Simulation summary

With r2SCAN meta-GGA, we obtain for a disordered solid solution of Nb$_{3}$Te$_{0.75}$Sb$_{0.25}$ (space group Pm$\bar{3}$n) a ΔE$_{f}$ of -0.3 eV/atom.

Calculations on monoclinic ZnKBP$_{2}$O$_{8}$ (space group C2/c) with r2SCAN meta-GGA yield an E above hull of 0.0 meV/atom, a crystal binding energy relative to isolated atoms of 5.33 eV/atom and a ρ of 2.99 g/cm3. Experiment gives ZnKBP2O8 (monoclinic) a density of 2.991 g/cm³ (single crystal, calculated from X-ray cell).

Calculations on electrons in BN (space group P63/mmc) with r²SCAN with spin–orbit coupling yield a Seebeck coefficient S at T = 600 K and doping concentration 1e+18 cm⁻³ of -648 μV K⁻¹, a Seebeck coefficient S at T = 600 K and doping concentration 1e+19 cm⁻³ of -450 μV K⁻¹, a Seebeck coefficient S at T = 600 K and doping concentration 1e+20 cm⁻³ of -256 μV K⁻¹ and a Seebeck coefficient S at T = 600 K and doping concentration 1e+21 cm⁻³ of -95 μV K⁻¹.

With r2SCAN meta-GGA, we obtain for orthorhombic Zr$_{2}$Co$_{2}$Ga intermetallic (space group Immm) a Co quadrupolar coupling constant C$_{Q}$ (absolute value) of 21.9 MHz, a Co NQR frequency ν$_{NQR}$ (highest line) of 4.65 MHz, an EFG V$_{zz}$ (Ga) of 7.14 ×10²¹ V/m², a η$_{Q}$(Ga) of 0.80, a Ga quadrupolar coupling constant C$_{Q}$ (absolute value) of 29.5 MHz and a Ga NQR frequency ν$_{NQR}$ (highest line) of 16.2 MHz.

With r²SCAN+U, we obtain for triclinic AgCo$_{2}$F$_{6}$ (silver cobalt fluoride) (space group P$\bar{1}$) a mean on-site force constant Φ$_{ii}$ of Ag of 146 N/m, a mean on-site force constant Φ$_{ii}$ of Co of 218 N/m and a mean on-site force constant Φ$_{ii}$ of F of 90 N/m.

With DD-r²SCANH, we obtain for powellite (calcium molybdate) (pressure: 8 GPa) a theoretical bandgap energy of 5.9 eV. In experiments on CaMoO4 (I41/a) at ambient pressure, the band gap is 4.76 eV (single crystal, optical absorption edge).

With r2SCAN meta-GGA, we obtain for the (101) surface of FeIn2S4 (space group I-42m) (4.9 Å film) a surface ionisation energy of 5.2 eV.

With Boltzmann equation in r²SCAN+U, we obtain for magnesioferrite (magnesium ferrite) (temperature: 300) a mean relative phonon linewidth at 300 K (BTE, r2SCAN+U) of 1.71 % and a proportion of κ$_{lat}$ due to intermode phonon tunnelling at 300 K (Boltzmann transport, r²SCAN+U) of 3.25 %.